Calculated properties

Experiment gives KMgSb (P4/nmm) a volume of 31.65 Å³/atom (diffraction). KMgSb (potassium magnesium antimonide) (No. 129) was studied in PBEsol, where its cell volume per atom equals 31.3 Å3/atom.
Ba$_4$Cu$_2$Fe$_2$O$_9$ (barium copper iron oxide) (No. 5) was studied in r2SCAN, where its cell volume per atom equals 16.2 Å3/atom.
In experiments on RbBr (Fm-3m), the volume is 40.65 Å³/atom (diffraction). Within optB88-vdW, rock-salt rubidium bromide is found to have a cell volume per atom of 40.9 Å3/atom.
Cs$_2$LiNbS$_4$ (cesium lithium niobium sulfide) (No. 5) was studied in r2SCAN, where its enthalpy of formation equals -1.48 eV/atom.
Within r2SCAN, Lu$_5$Ge$_3$ (lutetium germanide) (No. 193) is found to have a root-mean-square band velocity at E$_F$ of 2.82 10⁵ m/s.
Within LDA, TiSiC2 (P-4m2) is found to have a lowest ω$_{opt}$(Γ) (< 0 if imaginary) of 258.9 1/cm.
Within HSE06, Na$_2$H(BH$_4$) (No. 122) is found to have a calculated min. direct gap of 5.60 eV.
TlYSe2 (I4/mcm) was studied in r2SCAN, where its calculated energy gap equals 1.70 eV.
Within PBEsol, rock-salt strontium selenide (No. 225) (-1.6% uniaxial strain along [110]) (remark: doubtful) is found to have an effective mass of electrons of 0.37 m_0.
Within PBE, Zr$_3$AlC$_2$ MAX phase is found to have a cell volume per atom of 16.0 Å3/atom.
K$_2$Sn$_2$O$_3$ (potassium tin oxide) (No. 199) was studied in r2SCAN, where its high-frequency dielectric constant equals 4.59, its minimum optical vibrational frequency equals 79 1/cm, its max. Gamma-point phonon frequency (incl. LO/TO splitting) equals 701 1/cm and its ν(K) for oscillation in unison with its own images equals 130 1/cm.
TiHfC$_2$ (titanium hafnium carbide) (No. 141) was studied in PBEsol, where its mass per unit volume equals 9.347 g/cm3, its mean distance to the closest neighbouring atom equals 2.198 Å, its length of lattice vector a equals 4.470 Å, its lattice parameter c equals 8.906 Å and its mean bond length between the Hf site and its 6 nearest neighbours equals 2.246 Å.
Within PBE, Ti2Si3C5 (R3m) (+3% biaxial strain in the (0001) plane) is found to have a calculated energy gap of 1.06 eV.
Bi$_2$GeTeSe$_3$ (No. 160) was studied in HSE06, where its calculated energy gap equals 1.15 eV.
Within r2SCAN, TlLa$_2$CuO$_6$ (thallium lanthanum copper oxide) (No. 148) is found to have a mass per unit volume of 7.95 g/cm3 and a cohesion energy of 5.25 eV/atom.
LaZn3 (Pm-3m) was studied in rev-vdW-DF2 (remark: without LO-TO splitting), where its highest Γ-point phonon frequency equals 148 1/cm.
Within r2SCAN, CsCl-type potassium fluoride is found to have a minimum optical vibrational frequency of 164 1/cm and a Reststrahlen band width (Re ε < 0) within 30–330 cm⁻¹ of 159 1/cm.
Within r²SCAN+rVV10, SrGeH6 (R-3m) is found to have a cell volume per atom of 10.1 Å3/atom.
Experiment gives ZrN (Fm-3m) a volume of 11.99 Å³/atom (diffraction). rock-salt zirconium mononitride was studied in PBEsol, where its cell volume per atom equals 11.8 Å3/atom.
Hg$_3$In$_2$Se$_6$ (mercury indium selenide) (No. 5) was studied in optB86b-vdW, where its cell volume per atom equals 29.3 Å3/atom.
Pb$_2$Mn$_2$O$_5$ (lead manganese oxide) (No. 62) was studied in r²SCAN+U, where its net magnetization equals 0.00 μB per atom.
Within HSE (33% exact exchange) defect energies in mass action, CuI, doped with 10^15 cm⁻³ Li, grown at 290 °C with anion share 1 is found to have a log₁₀ of the hole density in cm⁻³ of 20.71, a base-10 logarithm of the compensating charge per cubic centimeter of 12.19, a log10 of the solubility limit in cm⁻³ of 20.61 and a supersaturation of the dopant of -0.627 eV.
Within r2SCAN, YbPd2Sn (Fm-3m) (remark: the magnetic order is undecided) is found to have a net magnetization of 0.10 μB per atom.
Experimentally, SbSI (phase not stated) has a formation enthalpy of -25.4 kcal/mol, or -0.367 eV/atom (vapour pressure measurement). Within r²SCAN+D4, SbSI (antimony sulfide iodide) (No. 12) is found to have an enthalpy of formation of -0.34 eV/atom.
As measured, Na2SnS3 (C2/c) has a density of 3.39 g/cm³ (α (low-temperature), monoclinic, experimental density). Na$_2$SnS$_3$ (sodium tin sulfide) (No. 15) was studied in r2SCAN, where its mass per unit volume equals 3.40 g/cm3, its ΔE vs. competing phases equals -41 meV/atom and its cohesion energy equals 3.41 eV/atom.
TlCaI$_3$ (thallium calcium iodide) (No. 62) was studied in HSE06, where its calculated min. direct gap equals 3.88 eV.
ScMo$_2$GaB$_4$ (scandium molybdenum gallium boride) (No. 187) was studied in r2SCAN, where its enthalpy of formation equals -0.60 eV/atom.
Mn$_2$VO$_4$ (manganese vanadium oxide) (No. 76) was studied in r²SCAN+U, where its enthalpy of formation equals -2.23 eV/atom.
Within r2SCAN, Ti$_2$O (dititanium oxide) (No. 60) is found to have a cell volume per atom of 12.1 Å3/atom.
Within PBEsol, W3Ta (P42/mmc) (on the lattice of W3Mo) is found to have a bulk resistivity at room temperature of 24.6 μΩ·cm.
Within r2SCAN, MgZr2Tl (P4/mmm) is found to have an enthalpy of formation of -0.02 eV/atom.
Ag4TeSeS6 (#8) was studied in PBEsol, where its mass per unit volume equals 5.39 g/cm3.